First-principles data

| crystal | symmetry | system | functional | remark | highest optical phonon frequency at Γ [cm-1] | measured |
|---|---|---|---|---|---|---|
| TiO2 | P3221 | - | PBEsol | without LO-TO splitting | 975 | TiO2 (rutile, P42/mnm): highest zone-centre phonon 826 cm⁻¹ (Raman) |
| Ti3TaN4 | Pm-3m | - | r²SCAN | without LO-TO splitting | 568 | - |
| ordered Cd0.25Hg0.75Te | I-42m | at 3 GPa | PBEsol | without LO-TO splitting | 168 | - |
| Sr2H3Br | P-3m1 | - | PET-OMat-S (machine-learned potential) | without LO-TO splitting | 970 | - |
| ordered Ga0.25Al0.75As | P-3m1 | - | GFN1-xTB (tight binding) | doubtful: it relaxed to a cell whose proportions differ from the given one's by over 8%; without LO-TO splitting | 268 | - |
| NaAg4Cl5 | I4/mmm | - | HSE06 | without LO-TO splitting | 191 | - |
| ordered VW0.5Mo0.5 | Fm-3m | - | PBEsol | without LO-TO splitting | 294 | - |
| CsRb2Bi | Fm-3m | - | HSE12s | without LO-TO splitting | 70 | - |